Reported measurements

BaTiO3 (cubic, Pm-3m, 5 atoms per cell, above 120 C transition) by measurement -> conventional cell volume 64.44 Å³, or 12.89 Å³ per atom
NaCa9CoP7O28 (R3c, hexagonal axes, Z = 6, diffraction) by measurement -> conventional cell volume 3440 Å³, or 12.46 Å³ per atom
CuPt7 (Fm-3m, Z = 4, diffraction) by measurement -> conventional cell volume 472.6 Å³, or 14.77 Å³ per atom
SrTiO3 (Pm-3m, 5 atoms per cell, diffraction) by measurement -> conventional cell volume 59.27 Å³, or 11.85 Å³ per atom
Cs2NaEuCl6 (elpasolite (cubic K2NaAlF6 type), Fm-3m, Z = 4, powder X-ray diffraction) by measurement -> conventional cell volume 1263 Å³, or 31.58 Å³ per atom
La2CN3Cl (Cmmm, 28 atoms per cell, 293 K, diffraction) by measurement -> conventional cell volume 510.5 Å³, or 18.23 Å³ per atom
BaVZnP2O9 (Pbca, 112 atoms per cell, diffraction) by measurement -> conventional cell volume 1477 Å³, or 13.19 Å³ per atom
Li2O (Fm-3m, 12 atoms per cell, 300 K, neutron diffraction) by measurement -> conventional cell volume 97.97 Å³, or 8.16 Å³ per atom